HSE06 gives SrBiO3 (space group P21/c) (+2.25% shear strain between [100] and [010]) a calculated minimum vertical band gap of 2.216 eV, a strain energy of 1.602 meV per atom and a shearing stress (τ) of 1.484 GPa. Measurements on SrO (Fm-3m) find a smallest direct gap of 5.79 eV (at X, at an unstated temperature, by optical measurements, on a single crystal). PBEsol predicts that rock-salt SrO (space group Fm3̄m, #225) (pressure: 16 GPa) has a calculated minimum vertical band gap of 2.981 eV. HSE06+D3 predicts that rhombohedral As₂S₂Se (space group R3m, #160) ((0001) biaxial strain, ε = +0.5%) has a calculated minimum vertical band gap of 1.221 eV, a hole effective mass (harmonic mean over directions) of 0.475 m0, a strain energy of 0.498 meV per atom and a mean in-plane stress (negative in compression) of 0.778 GPa. HSE06+D3(BJ) predicts that trigonal ScGeTe₃ (space group P3̄1m, #162) (in the ScSiTe₃ lattice) has a calculated minimum vertical band gap of 1.230 eV.